Nb$_{4}$Ru$_{5}$Ir [P$\bar{1}$], 99Ru Mössbauer effect | r2SCAN | mean isomer shift δ with respect to metallic ruthenium -0.01 mm/s
Ba$_{7}$Sr$_{8}$Mg(O$_{2}$)$_{16}$ [P1] | r²SCAN0 | formation energy per atom -2.00 eV/atom
Sr$_{2}$IrBiN [P4/mmm] | r²SCAN+rVV10 | Ir 5d electron count per atom (filled states) 7.7 | centroid of the occupied Ir 5d PDOS (E$_{F}$ = 0) -2.49 eV | Bi 6s electron count per atom (filled states) 1.8 | centroid of the occupied Bi 6s PDOS (E$_{F}$ = 0) -10.49 eV | Bi 6p electron count per atom (filled states) 4.4 | centroid of the occupied Bi 6p PDOS (E$_{F}$ = 0) -1.86 eV
Ni8Mg [I4/mmm] | SCAN+rVV10 | calculated band gap E$_{g}$ 0.00 eV
SrSnSi$_{3}$O$_{9}$ [P$\bar{6}$c2], point defect $\mathrm{V_{Sr}}$ | r²SCAN with HSE06 band edges (remark: further charges may be stable) | N$_{unpaired}$ (q = -1) 1 | N$_{unpaired}$ (q = -2) 0.00
LaPtSn$_{2}$ [Immm] | r2SCAN | mean atoms-in-molecules (AIM) basin volume for La 23.5 Å^3 | mean atoms-in-molecules (AIM) basin volume for Pt 26.1 Å^3 | mean atoms-in-molecules (AIM) basin volume for Sn 25.1 Å^3
La2AuN [Cmcm] | r2SCAN | La–N nearest-neighbor distance 2.57 Å | shortest Au–Au distance 3.04 Å
Sr(AsF$_{6}$)$_{2}$ [I$\bar{4}$2d] | r2SCAN | powder SHG coefficient 0.01 pm/V | largest nonlinear optical coefficient d with fundamental and second harmonic polarised in the same direction 0.01 pm/V | Miller coefficient 0.019 pm/V
Tb$_{3}$WO$_{6}$(BO$_{3}$) [P6$_{3}$], T = 300 K | r2SCAN | frequency at 50% cumulative lattice thermal conductivity for 100 nm grains 57 1/cm | frequency at 90% cumulative lattice thermal conductivity for 100 nm grains 204 1/cm
BaBiBS$_{4}$ (100) [C2/m] | r2SCAN | E$_{surf}$ 0.14 J/m^2
LuZnSn$_{2}$ [P4/nmm] | r2SCAN | real permittivity ε′ at 633 nm 4.7 | imaginary part of the dielectric constant at a wavelength of 633 nm 26
Li$_{14}$P$_{2}$N$_{6}$O$_{3}$ [P$\bar{3}$] | r2SCAN | harmonic mean of the directional hole effective masses 2.452 m0
BaPtTe [P6$_{3}$/mmc] | LDA (remark: doubtful: it includes the strain energy of another functional's geometry) | formation energy per atom -1.11 eV/atom
F$\bar{4}$3m boron phosphide (110) deposited on I$\bar{4}$2d copper indium diselenide (110) | r²SCAN+rVV10 | work of separation W$_{sep}$ 1.01 J/m^2 | closest atomic contact across the interface 2.04 Å | interfacial dipole 0.440 eV
NaCa2Al4(CO3)4(OH)8Cl [P4/nmm] | r²SCAN+rVV10 | calculated direct gap E$_{g}$^dir 5.88 eV
Cs$_{2}$Mn(SeO$_{4}$)$_{2}$·6H$_{2}$O [P2$_{1}$/c] | r²SCAN+U | paramagnetic Curie temperature θ$_{p}$ 0.14 K
CaReO3 [Pnma] | HSE06 | calculated direct gap E$_{g}$^dir 2.59 eV | crystal density 7.79 g/cm^3 | energy above the lowest-energy combination of other phases 1 meV per atom
C$_{10}$H$_{13}$ClN$_{6}$O$_{3}$ [P$\bar{1}$] | r²SCAN+rVV10 | density of states effective mass for electrons 7.5 m0 | effective density of states in the conduction band at room temperature 5.2e+20 per cm³ | energy separation between the two lowest conduction bands 0.26 eV | valence-band hole effective mass 14 m0 | density-of-states mass m$_{d}$* for holes 11 m0 | valence-band effective DOS at room temperature 9.5e+20 per cm³
C$_{4}$H$_{3}$BrO$_{4}$ [P$\bar{1}$] | r²SCAN+rVV10 | electron band mass 7.50 m0
PtTc/amorphous hafnium oxide | r2SCAN (remark: a learned potential made the glass; this method failed a lab check: effective work function on HfO₂) | effective workfunction Φ$_{eff}$ 4.60 eV
CoGaNbO₆ [P2/c, #13] | r²SCAN+U | crystal density 5.53 g/cm^3 | energy above the lowest-energy combination of other phases 70 meV per atom
InSnSe [P$\bar{3}$m1], T = 600 K | r²SCAN+rVV10 | frequency at 50% cumulative lattice thermal conductivity for 100 nm grains 43 1/cm | frequency at 90% cumulative lattice thermal conductivity for 100 nm grains 71 1/cm
Pd$_{4}$PtCu [P2/m] | r2SCAN | μ_0M_s 0.13 T | spin polarisation at the Fermi level -20 %
P$\bar{4}$m2 InGaAs$_{2}$(112) [zincblende (110)]/F$\bar{4}$3m aluminum arsenide (110) interface | r²SCAN+rVV10 (remark: not checked against measurements) | VBO (InGaAs$_{2}$ relative to AlAs) 0.65 eV | CBO (InGaAs$_{2}$ relative to AlAs) -0.79 eV
Y4SnC2S [P-6m2] | r2SCAN | volume per atom 20.9 Å3/atom
interface between CuPd(110) and scandium oxide (110) (bixbyite type) | r²SCAN+rVV10 | interfacial distance 2.04 Å
Hf$_{3}$Pd$_{4}$Sb$_{4}$ [Pm] | HSE06 | calculated band gap with SOC 0.00 eV
Ta$_{3}$Pd$_{2}$ [I4/mmm] | AM05 | formation energy per atom -0.30 eV/atom
glassy Hf$_{0.65}$Zr$_{0.35}$O$_{1.021}$N$_{0.653}$ | r2SCAN (remark: a learned potential made the glass) | zero-frequency dielectric constant 24.948
B-V2O5 [C2/c] | r²SCAN+D3(BJ) | calculated band gap E$_{g}$ 1.64 eV; vs measured: V2O5 (orthorhombic layered (Pmmn)): optical gap 2.3 eV (single crystal, 300 K, transmission EELS)
PbBi7O8Cl8 [Pm], no spin | HSE06+D3 | volume per atom 18.2 Å3/atom
Zr2Pt6B [Fm-3m] | vdW-DF3-opt1 | electronic density of states near the Fermi level (within about 0.2 eV) 1.114 states/eV per atom